Computed values

DFT (r2SCAN) run on cubic PtAsS (P2₁3) finished: D_calc = 9.35 g/cm³, energy relative to competing phases = 72 meV per atom, E_coh per atom = 4.28 eV per atom, electronic DOS g(EF) = 0.54 per eV per atom
DFT (r2SCAN) run on Na5SnTe (P4/mmm) finished: heat of formation = -0.6 eV per atom
PBE0 run on rutile tin dioxide finished: theoretical Eg^dir = 3.484 eV [expt.: band gap 3.6 eV (n-type)]
HSE (25% exact exchange in Si, 33% in Ge) defect energies with mass action run on annealed Ga-doped Si (Ga content 10^20 cm⁻³, growth temperature 1200 °C, hydrogen pressure during growth 10^−2 bar, annealing temperature 375 °C) finished: log10 hole carrier concentration (cm-3) = 20.00, log10 of the solid solubility limit in atoms/cm³ = 20.06, μ − μ_sat = -0.0361 eV
hybrid DFT (HSE06) run on monoclinic Mn₂Se₂O₇ (C2) finished: atomic volume = 14 Å^3/atom
DFT (r2SCAN) run on rhombohedral TaZrC₂ (R3̄m), neutral vacant tantalum site, simulation box of 28 atoms finished: DOS near EF (about ±0.4 eV) = 0.219 states/eV per atom
DFT (r2SCAN) run on FeGe2S5 (C2221) finished: site magnetic moment (max.) = 3.18 μ_B, saturation magnetic polarisation Js = 0.00 T, min(E_non-FM) − EFM = -178 meV per magnetic atom
r2SCAN+rVV10 run on Tl5S2Cl (I4/mcm) finished: D_calc = 8.41 g/cm³, energy relative to competing phases = 14 meV per atom, E_coh per atom = 3.01 eV per atom
DFT (r2SCAN) run on hexagonal NiThGe (P6₃/mmc) finished: atomic volume = 20 Å^3/atom
hybrid DFT (HSE06) run on monoclinic CaFeO₅As (C2/c) finished: net spin moment = 0.0 Bohr magnetons per atom
hybrid DFT (HSE06) run on hexagonal cesium hexafluoroantimonate (P6₃/mmc) finished: heat of formation = -2.7 eV per atom
DFT (r2SCAN) run on monoclinic ReZrSr₂O₆ (P2₁/c) finished: D_calc = 6.88 g/cm³, E_coh per atom = 6.34 eV per atom
DFT (r2SCAN) run on LiMgBe4 (F-43m) finished: net spin moment = 0.0 Bohr magnetons per atom
GLLB-SC run on zincblende boron arsenide, under 7.5 GPa finished: mh* (harmonic average over directions) = 0.223 mₑ
DFT (r2SCAN) run on orthorhombic FeRe₂V₂Si (Cmmm) finished: heat of formation = -0.3 eV per atom
DFT (PBEsol) run on 1T-titanium diselenide finished: electron-phonon-coupling-weighted log-average phonon energy = 15.1 meV, intrinsic London penetration depth = 85 nm, ξ0 (clean limit) = 330 nm, Fermi-surface variation of the superconducting energy gap Δ = 113 %, λ⟨ω²⟩ = 161 meV²
DFT (PBEsol) run on tetragonal AuZr₄P (P4/mcc) finished: heat of formation = -0.8 eV per atom
DFT-LDA run on tetragonal In₂PSb (P4̄m2) finished: atomic volume = 29 Å^3/atom
r2SCAN+U+rVV10 run on spinel mercury chromite finished: site magnetic moment (max.) = 2.49 μ_B, saturation magnetic polarisation Js = 0.86 T, min(E_non-FM) − EFM = 3 meV per magnetic atom [expt.: ordered moment 1.74 μB (for Cr, assuming a single magnetic phase, at a low temperature, by neutron diffraction, on a polycrystal)]
optB88-vdW run on beta′-ZnCu finished: atomic volume = 13 Å^3/atom [expt.: volume 12.77 Å³/atom (diffraction)]
DFT (PBEsol) run on WC-type niobium nitride, +3.6% shear deformation between [11̄00] and [112̄0] finished: lowest ω_opt(Γ) (< 0 if imaginary) = 523.2 1/cm
r2SCAN+rVV10 run on hexagonal cesium calcium iodide (P6₃/mmc) finished: heat of formation = -1.8 eV per atom
DFT (PBEsol) run on fcc iridium (Fm3̄m) finished: DOS near EF (about ±0.2 eV) = 0.919 states/eV per atom, mean Fermi speed = 7.843 10⁵ m/s, GH = 243.8 GPa, polycrystalline Young's modulus (Hill) = 605.2 GPa, elastic modulus C11 = 648.7 GPa, elastic modulus C12 = 259.8 GPa [expt.: shear modulus 210 GPa (fcc, 293 K), Young's modulus 528 GPa (fcc), C11 580 GPa (single crystal, 300 K), C12 242 GPa (single crystal, 300 K)]
DFT (r2SCAN) run on cubic zirconium trialuminide (Pm3̄m), same cell size and shape as ZrIr₃ finished: elastic modulus C44 = 116.3 GPa, ħω_p (directional average) = 7.079 eV, orientationally averaged ρλ figure of merit = 9.304 10⁻¹⁶ Ω m², isotropic Poisson ratio (VRH) = 0.237, polycrystalline longitudinal elastic wave velocity vl = 8.005 km s⁻¹, polycrystalline shear wave velocity = 4.697 km s⁻¹ [expt.: unstrained ZrAl3 (I4/mmm): Poisson's ratio 0.19 (single crystal)]